First-principles data

| crystal | space group | case | functional | remark | result | experiment |
|---|---|---|---|---|---|---|
| AlVO4 | P-1 | (001)-oriented surface | DFT-r2SCAN | - | surface energy 0.73 J/m² | - |
| MgRuGa | Amm2 | - | DFT-r2SCAN | - | N(EF) 0.40 per eV per atom | - |
| CrPt2Au | P4/mmm | - | DFT-r2SCAN | - | site-resolved magnetic moment (Cr) 3.37 Bohr magnetons; site-resolved magnetic moment (Pt) -0.08 Bohr magnetons; site-resolved magnetic moment (Au) 0.04 Bohr magnetons | - |
| Ge4Se3S | Pmn21 | - | r²SCAN+SOC | The undoped crystal's own electrons and holes change the coefficient by 10 μV/K or more up to 10¹⁸ per cm³ at 900 K, and the second set's often at heavier doping and lower temperature too. Those values hang on the gap, and on giving electrons and holes the same relaxation time. r2SCAN usually makes a gap too narrow. HSE06 gives these bands a gap of 1.11 eV | undoped electrical conductivity over relaxation time at 600 K 0.0016 ×10¹⁸ per Ω m s; undoped electrical conductivity over relaxation time at 900 K 0.063 ×10¹⁸ per Ω m s | - |
| Be4TeO7 | F-43m | - | DFT-r2SCAN | signs depend on the cell's orientation | ionic contribution to the Pockels coefficient r41 -0.64 pm/V | - |
| IrSnTe4 | P2/m | - | HSE06+D3(BJ) | - | calculated VBM–CBM gap 0.00 eV | - |
| CrMn6Al5 | Cmmm | - | DFT-r2SCAN | - | Cr 3d electron count per atom (filled states) 5.0; centre of gravity of the occupied Cr 3d states with respect to the Fermi energy -2.57 eV; Mn 3d electron count per atom (filled states) 5.8; centre of gravity of the occupied Mn 3d states with respect to the Fermi energy -2.40 eV; Al 3p electron count per atom (filled states) 2.5; centre of gravity of the occupied Al 3p states with respect to the Fermi energy -3.60 eV | - |
| Pmmn Ag3Sn(100) on P42/nmc HfO2(101) | - | - | r²SCAN+rVV10 | - | minimum distance across the interface d_min 2.41 Å; interface dipole 0.07 eV | - |
| Hf2Ir3Pt3 | Pmmm | - | DFT-r2SCAN | - | plasma frequency ωp 4.86 eV; rms band velocity at the Fermi level 5.34 ×10⁵ m/s; product of resistivity and mean free path 12.0 ×10⁻¹⁶ Ω m²; lowest Drude plasma frequency 4.29 eV; ħω_p (max) 5.31 eV; best-axis ρλ 10.0 ×10⁻¹⁶ Ω m² | - |
| BaCaF4 | I41/amd | - | DFT-r2SCAN | - | mn* parallel to the (001) plane 0.56 m_e; electron effective mass along the c axis 0.53 m_e | - |
| Ba3SrNb2O9 | P-3m1 | -4.5% biaxial strain in the (10-10) plane | r²SCAN+D3(BJ)+SOC | - | cell volume per atom 14.7 A^3/atom | unstrained Ba3SrNb2O9 (P63/mmc): volume = 16.33 Å³/atom (diffraction) |
| La2Pt5Zn5 | Pmmm | - | DFT-r2SCAN | - | optical absorption per unit volume of a small spherical particle in water between 400 and 700 nm 23 μm²/μm³; optical absorption per unit volume of a small spherical particle in water between 700 and 1350 nm 5.2 μm²/μm³ | - |
| CaB2S4 | Cccm | at a temperature of 600 K | DFT-r2SCAN | - | median heat-carrier speed in the most thermally conductive direction 3.4 km s⁻¹; τ_median of heat carriers along the axis of largest κ 1.8 ps | - |
| Rb3Be2PaO6 | P-3m1 | - | DFT-r2SCAN | - | conduction-band effective mass 1.50 m_e | - |
| Zn2Mn2Nb2O9 | P-3c1 | - | r²SCAN+U | - | average on-site force constant of Zn 135 N/m; average on-site force constant of Mn 135 N/m; average on-site force constant of Nb 523 N/m; average on-site force constant of O 199 N/m | - |
| CsRbMg2Sb2 | P4mm | - | PET-OMAD-S (machine-learned potential) | - | lowest q = 0 optical phonon frequency ν_opt (minus sign if imaginary) 57.28 cm⁻¹ | - |
| Ca2Pd5Zn2Sb | P4/mbm | - | DFT-r2SCAN | - | average volume of calcium atoms by Bader partitioning 13.0 Å3; average volume of palladium atoms by Bader partitioning 20.8 Å3; average volume of zinc atoms by Bader partitioning 13.1 Å3; average volume of antimony atoms by Bader partitioning 22.9 Å3 | - |
| RbCuC2 | P42/mmc | conduction electrons | HSE06+SOC | - | Seebeck coefficient (1e+18 cm⁻³ doping, 300 K) -394 μV/K; Seebeck coefficient (1e+19 cm⁻³ doping, 300 K) -206 μV/K; Seebeck coefficient (1e+20 cm⁻³ doping, 300 K) -88 μV/K; Seebeck coefficient (1e+21 cm⁻³ doping, 300 K) -45 μV/K | - |
| YZn3N3 | P63/mmc | at a temperature of 300 K | DFT-r2SCAN | - | 100 × F_cubic/F_harmonic at classical thermal displacements 17; four-phonon scattering as a percentage of all scattering of heat-carrying phonons 9; percentage of lattice thermal conductivity from wave-like tunnelling 5 | - |
| BiRu/a-Al2O3 | - | - | r²SCAN with HSE06 band edges | a learned potential made the glass; doubtful | p-type Schottky barrier 4.124 eV | - |
| V6IrAl | Amm2 | - | DFT-r2SCAN | - | N(EF) 0.41 per eV per atom | - |
| Ba2ZrWO6 | I4/mmm | - | DFT-HSE06 | - | magnitude of the largest W magnetic moment within atomic spheres 0.83 Bohr magnetons | - |
| CoIn | C2/m | - | DFT-PBEsol | - | cell volume per atom 16.1 A^3/atom | - |
| Zr5Ga2C3 | R-3m | (0001) surface, ending in Zr over C | DFT-r2SCAN | - | WF 4.54 eV | - |